First-principles data

ScY₄La₄ (I4/mmm, tetragonal), (100) surface, 10.6 Å thick film / HSE06 / calculated energy band gap 0.00 eV
Pt₂Mo₅Nb (P4̄m2, tetragonal) / PET-OMat-S (machine-learned potential) / E_f -0.17 eV atom⁻¹
Ga₃AuLa (I4mm, tetragonal) / r2SCAN / Re(ε) at 633 nm -4.9 / imaginary part of the relative permittivity at 633 nm 26
Al₂PdLaGe (I4mm, tetragonal) / r2SCAN / avg. Im ε_inter for λ from 800 to 2500 nm 29
AcCaNaCl₆ (P3̄1c, trigonal) / r²SCAN+rVV10 / EFG tensor eigenvalue Vzz for Na 0.22 ×10²¹ V/m² / Na quadrupolar asymmetry parameter ηQ 0.00 / Na quadrupolar coupling constant CQ (absolute value) 0.549 MHz / max. NQR freq. (Na) 0.274 MHz / EFG tensor eigenvalue Vzz for Ca 0.63 ×10²¹ V/m² / Ca quadrupolar asymmetry parameter ηQ 0.00
ReMo₂WSe₈ (Pm, monoclinic), ultrathin sheet, 1 layer thick / rVV10 / cleavage energy 0.49 J m-2
CrPd₂Se₄ (P4₁22, tetragonal) / r2SCAN / C11 115 GPa / C12 74.2 GPa / C13 76.4 GPa / C33 115 GPa / C44 22.3 GPa / C66 19.7 GPa
Hf2N2S (Immm) / r2SCAN / band-gap shift per unit pressure -1.3 meV/GPa / calculated hydrostatic deformation potential of the gap (dE_g/dlnV) 0.18 eV / calculated slope of the minimum direct gap vs. ln(V/V0) 0.18 eV / bulk modulus of elasticity 141 GPa
SnRuTaLi (F4̄3m, cubic) / PBEsol / mean atomic volume 15.3 Å³ per atom
K2NiF4-type Ca2GeO4 (I4/mmm), -0.75% biaxial strain in the (100) plane / rigid-ion Morse (force field) / mean atomic volume 11.6 Å³ per atom; vs expt.: unstrained Ca2GeO4 (Pnma): volume = 14.46 Å³/atom (295 K, diffraction)
alpha-GeSe (Pnma, orthorhombic), uniaxial strain ε = -1% along [010] / PBEsol / calculated energy band gap 0.71 eV; vs expt.: unstrained GeSe (Pnma): band gap = 1.13 eV (single crystal, room-temperature absorption)
CrRbGeSe₃ (P2₁/m, monoclinic) / r²SCAN+rVV10 / EFG tensor eigenvalue Vzz for Rb -4.82 ×10²¹ V/m² / Rb quadrupolar asymmetry parameter ηQ 0.58 / Rb quadrupolar coupling constant CQ (absolute value) 15.6 MHz / max. NQR freq. (Rb) 8.20 MHz / EFG tensor eigenvalue Vzz for Cr 0.57 ×10²¹ V/m² / Cr quadrupolar asymmetry parameter ηQ 0.10